{"compound": "TiMoReAl", "space_group": "F-43m", "method": "PBE", "energy of formation [eV/atom]": -0.1}
{"compound": "Th2BeAl2Ge", "space_group": "Imm2", "method": "r²SCAN", "density [g/cm³]": 7.72, "energy above competing phases [meV/atom]": 40, "cohesive energy [eV/atom]": 5.02, "states at Fermi level [per eV per atom]": 0.18}
{"compound": "HfAuGa", "space_group": "F-43m, #216", "method": "HSE06", "calculated least direct gap [eV]": 1.30, "density [g/cm³]": 12.21}
{"compound": "HgSnF6", "space_group": "R-3, #148", "method": "r²SCAN", "density [g/cm³]": 5.91, "energy above competing phases [meV/atom]": -32, "cohesive energy [eV/atom]": 3.42}
{"compound": "Rb2AgBiCl6", "space_group": "I4/m, #87", "method": "HSE06", "calculated least direct gap [eV]": 3.96}
{"compound": "rock salt ZrB", "space_group": "Fm-3m, #225", "method": "PET-OMAD-S (machine-learned potential)", "shear modulus (Hill average) [GPa]": 81.23, "Young's modulus (Hill average) [GPa]": 203.2, "elastic constant C11 [GPa]": 336.4, "elastic constant C12 [GPa]": 35.50, "elastic constant C44 [GPa]": 52.37, "Poisson's ratio (Hill average)": 0.251}
{"compound": "B2NP", "space_group": "Cm", "method": "PBE+D3(BJ)", "bulk modulus [GPa]": 191}
{"compound": "Tl2Pb2O3", "space_group": "I213", "method": "r2SCAN, averaged at 300 K", "mean hole mass [mₑ]": 1.00}
{"compound": "ordered NiSe0.5Te0.5", "space_group": "P-6m2, #187", "method": "PBE", "energy of formation [eV/atom]": -0.2}
{"compound": "PtHg4", "space_group": "Im-3m, #229", "method": "phonons alone in r2SCAN, at 300 K", "mean free path of electrons at 300 K in r2SCAN [nm]": 18.1}
{"compound": "Ti3W2B10", "space_group": "R-3m, #166", "method": "PBE", "net moment [μB/atom]": 0.0}
{"compound": "CsThPaSe5", "space_group": "Amm2, #38", "method": "r2SCAN+rVV10", "calculated band gap [eV]": 0.8}
{"compound": "Cs2SnICl5", "space_group": "I4mm, #107", "method": "r2SCAN+rVV10", "net moment [μB/atom]": 0.0}
{"compound": "ordered Mg0.5Hg0.5Se", "space_group": "P3m1, #156", "system": "-2.25% uniaxial strain along [1-100]", "method": "PW91", "energy relative to the unstrained cell [meV/atom]": 1.838, "uniaxial stress, positive in tension [GPa]": -0.872}
{"compound": "RbAgHfTe3", "space_group": "P21/m", "system": "(010) surface, 12.5 Å film", "method": "HSE06", "surface ionization energy [eV]": 5.1}
{"compound": "K2NiPdF6", "space_group": "P4/mmm, #123", "method": "r2SCAN linear response", "magnon bandwidth by linear response [meV]": 358, "Curie-Weiss temperature by linear response [K]": -658, "magnon speed by linear response [km/s]": 73.0, "mean-field Néel temperature by linear response [K]": 898}
{"compound": "PbReO3", "space_group": "R-3c", "method": "r²SCAN", "calculated band gap [eV]": 0.9}
{"compound": "GeHPO3·H2O", "space_group": "P1", "method": "r²SCAN", "electronic permittivity by r2SCAN": 2.82}
{"compound": "ZrNCl", "space_group": "P4/nmm", "method": "r2SCAN+D4", "barrier to sliding [meV/Å²]": 2.48, "barrier to sliding, at the harder gap if there are two [meV/Å²]": 2.48}
{"compound": "Zr3N2", "space_group": "R-3c", "system": "(0001) surface, 7.9 Å film", "method": "PET-MAD-S 1.6 (machine-learned potential)", "surface energy [J/m2]": 2.6}
{"compound": "EuRh2In", "space_group": "Cmcm, #63", "method": "PBE", "density [g/cm³]": 9.56, "energy above competing phases [meV/atom]": 128, "cohesive energy [eV/atom]": 4.30, "states at Fermi level [per eV per atom]": 1.54}
{"compound": "L11 PtCu", "system": "+4.5% uniaxial strain along [0001]", "method": "r²SCAN", "mean Fermi velocity [10⁵ m/s]": 8.585, "energy relative to the unstrained cell [meV/atom]": 20.85, "uniaxial stress, positive in tension [GPa]": 10.37}
{"compound": "HfPdGa", "space_group": "P-62m, #189", "method": "r²SCAN", "volume [Å³/atom]": 17, "measured": "HfPdGa (P-62c): volume 16.99 Å³/atom (293 K, diffraction)"}
{"compound": "1T-TaSe2", "space_group": "P-3m1, #164", "method": "r²SCAN", "spin polarisation of the current, negative for the minority spin [%]": 0.0, "lowest plasma frequency of any direction [eV]": 2.61, "highest plasma frequency of any direction [eV]": 5.21, "resistivity times mean free path [10⁻¹⁶ Ω m²]": 14.8, "resistivity times mean free path, along the best axis [10⁻¹⁶ Ω m²]": 11.5, "resistivity times mean free path, along the worst axis [10⁻¹⁶ Ω m²]": 34.3}